Computed values

[r2SCAN+D3(BJ)] NaCl-type CsH: calculated minimum direct band gap = 2.640 eV; vs experiment: band gap = 4.4 eV (at zero pressure)
[r2SCAN+rVV10] SrAs (P-62m): calculated energy band gap = 0.32 eV
[r2SCAN+rVV10] CsNaHfF6 (P63mc) (remark: without LO-TO splitting): highest phonon wavenumber at q = 0 (without LO–TO splitting) = 606 1/cm
[GGA-PBEsol] In2GaP3 (I-4m2): transverse elastic wave velocity in the polycrystal = 2.834 km s⁻¹, θD from elastic constants = 328.0 K
[r²SCAN] KBa3Bi4O12 (Pmm2): energy width ΔE of the transparent range above the lowest plasmon resonance = 0.56 eV, hyperbolic bandwidth = 0.00 eV, chroma = 20, CIELAB lightness = 33, a* = -10, color coordinate b* = -17
[PBE+D3, of the electrons alone, at long wavelengths] NbO2Cl (Pnma): refractive index (RI) = 2.056, birefringence magnitude = 0.072
[GGA-PBEsol] B1 RbCl: calculated minimum direct band gap = 4.893 eV; vs experiment: band gap = 8.2 eV (NaCl type)
[GGA-PBEsol] Ba2ZrTiO6 (Fm-3m): low-frequency dielectric constant = 107.7
[PET-OMAD-S (machine-learned potential)] fluorite-type PbF2: shear modulus (VRH average) = 19.09 GPa, Young's modulus (Voigt–Reuss–Hill average) = 52.34 GPa, single-crystal elastic constant C11 = 95.65 GPa, single-crystal elastic constant C12 = 53.62 GPa, single-crystal elastic constant C44 = 17.90 GPa, Hill-averaged Poisson ratio = 0.371; vs experiment: shear modulus = 22.43 GPa (fluorite, single crystal, 298 K, Hill average of single-crystal constants, resonance), Young's modulus = 60.6 GPa (β), C11 = 88.8 GPa (fluorite, single crystal), C12 = 47.2 GPa (cubic, single crystal, 300 K), C44 = 24.54 GPa (cubic, single crystal, 300 K), Poisson's ratio = 0.333 (fluorite, 300 K, Hill average of single-crystal elastic constants, ultrasonic pulse)
[GGA-PBE] hcp Zn (P63/mmc): cell volume per atom = 15.2 Å^3/atom; vs experiment: volume = 15.21 Å³/atom (diffraction)
[r²SCAN] Sc3B4S (P-6m2): cell volume per atom = 11.8 Å^3/atom
[r2SCANh] Mn2Fe2O5F3 (Amm2): r2SCANh band gap = 1.53 eV, r²SCANh direct–fundamental gap difference = 0.07 eV